Calculations on the V_Ge-V_O associate in rutile germanium dioxide in P42/mnm with DFT-r2SCAN (remark: the host may rearrange around v_Ge–v_O(+1); v_Ge–v_O can rearrange into a lower defect) yield a (+/-) defect level above the top of the valence band of 0.23 eV.
With r2SCAN+rVV10, we obtain for Tl3NdPm2Te6 in C2/m an out-of-plane hole effective mass (⊥ ab) of 0.19 m_0, a m_h* (∥ b) of 0.25 m_0 and a hole effective mass along the a axis of 0.25 m_0.
With r2SCAN+rVV10, we obtain for the rubidium copper indium chloride RbCuInCl6 in C2 a calculated minimum direct band gap of 1.17 eV.
With DFT-r2SCAN, we obtain for the Fe-Pt-Au compound Fe5Pt4Au in P4/mmm a magnetic moment of 1.7 μB/atom.
Calculations on the vanadium molybdenum antimonide V5MoSb2 in P-4m2 with DFT-r2SCAN yield a calculated band gap of 0.0 eV.
Calculations on Bi2SiN2O2 in P-3m1 (in the unit cell of Bi2CN2O2) with vdW-DF-C09 yield an electron band mass of 0.56 m_0.
With r2SCAN, for the best-conducting or the mean polarisation, we obtain for MgTiON in P4/mmm a first plasmon energy E_p (best-conducting or mean polarisation) of 2.37 eV.
With r2SCAN+rVV10, we obtain for the gold tantalum telluride AuTaTe5 in Cmcm a ρλ along the worst axis of 229 ×10⁻¹⁶ Ω m².
Calculations on Tb4N2Se3 in C2/m with DFT-r2SCAN yield a hole effective mass at 7° from the normal to the ab plane of 0.35 m_0, a m_h* (∥ b) of 1.2 m_0 and a hole mass 7° off the a-axis of 3.2 m_0.
Calculations on luzonite-type In0.25Ga0.75P in P-43m with DFT-r2SCAN (remark: signs depend on the cell's orientation) yield an optical-phonon contribution to the Pockels tensor element r41 of 0.59 pm/V.
With DFT-r2SCAN, we obtain for Lu2Mn2Si2C(001) surface in C2/m a work function of 4.1 eV.
With r2SCAN with HSE06 band edges, we obtain for a film of YSn3 on AlGaN2(10-10) (remark: this method failed its lab check) an n-SBH of 1.59 eV and a p-SBH of 2.60 eV.
Calculations on the Y-Au-Ga compound YAuGa3 in I4mm with DFT-r2SCAN yield a Ga 4p orbital occupancy per atom of 2.3 and a normalized first moment of the occupied Ga 4p projected density of states about E_F of -3.90 eV.
With r2SCAN with HSE06 band edges, we obtain for Ho_Sr in Sr2TiO(PO4)2 in Cc (crystallographic site 4a located at 0, 0.38, 0.5) (remark: further charges may be stable) a number of unpaired electrons outside 4f shells in charge state +1 of 0.00 and a number of unpaired electrons outside 4f shells in charge state 0 of 1.
Calculations on SrGa2B2O7 in Cmcm with DFT-r2SCAN yield a magnitude of the Ga quadrupole coupling constant of 14.4 MHz, a highest zero-field quadrupole resonance frequency of the Ga nuclei of 7.53 MHz, a principal component of the electric field gradient at the boron site of 2.55 ×10²¹ V/m², an asymmetry parameter η of the B EFG tensor of 0.33, a magnitude of the B quadrupole coupling constant of 2.51 MHz and a highest zero-field quadrupole resonance frequency of the B nuclei of 1.28 MHz.
With DFT-r2SCAN, we obtain for the Ag-Ga-Al compound AgGaAl2 in C2/c an ε′(633 nm) of -27 and an ε″(633 nm) of 28.
Calculations on YZrSi2O3N3 in Cc with DFT-r2SCAN yield a theoretical density of 4.63 g/cc, a ΔE vs. competing phases of 46 meV atom⁻¹ and an atomization energy per atom of 6.69 eV per atom.
With r2SCAN with spin–orbit coupling, we obtain for mobile electrons in Ba3Si2B6O16 in P-1 a Seebeck coefficient at 600 K and a carrier concentration of 1e+18 cm⁻³ of -525 μV K⁻¹, a Seebeck coefficient at 600 K and a carrier concentration of 1e+19 cm⁻³ of -328 μV K⁻¹, a Seebeck coefficient at 600 K and a carrier concentration of 1e+20 cm⁻³ of -150 μV K⁻¹ and a Seebeck coefficient at 600 K and a carrier concentration of 1e+21 cm⁻³ of -52 μV K⁻¹.
With r2SCAN+rVV10, we obtain for the potassium manganese arsenide KMnAs in P4/nmm (300 K) a frequency at 50% cumulative lattice thermal conductivity of 62 cm^-1 and a frequency at 90% cumulative lattice thermal conductivity of 139 cm^-1.
Calculations on CsCl-type YCd with DFT-PBEsol yield a V/N of 25 Å3/atom. Experimentally, it has a volume of 25.72 Å³/atom (diffraction).
With DFT-r2SCAN, we obtain for Cs2HfGe3O9 in P63/m a frequency of the highest phonon mode of 961 cm^-1, a first moment of the normalized phonon density of states of 347 cm^-1, a Debye temperature from the mean phonon frequency of 667 K, a widest phononic band gap of 218 cm^-1, a ZPE of 64.6 meV atom⁻¹ and a mass-specific isochoric heat capacity at 298 K of 0.356 J g⁻¹ K⁻¹.
Calculations on the lanthanum tantalum sulfide La3TaS7 in Cmcm (biaxially strained by +1% in the (001) plane) with DFT-HSE06 yield a calculated band gap of 2.0 eV.
Calculations on In2AlGa3P4As2 in C2 with DFT-PBEsol (remark: doubtful) yield a mean high-frequency relative permittivity of 11.46 and a long-wavelength index of refraction (isotropic average) of 3.385.
With r2SCAN+rVV10 with HSE06 band edges, we obtain for P3221 SiO2(10-10) on R-3m Sr3P2O8(01-12), fit 2 a valence band offset (SiO2 relative to Sr3P2O8) of -0.951 eV and a conduction band offset (SiO2 relative to Sr3P2O8) of -0.621 eV.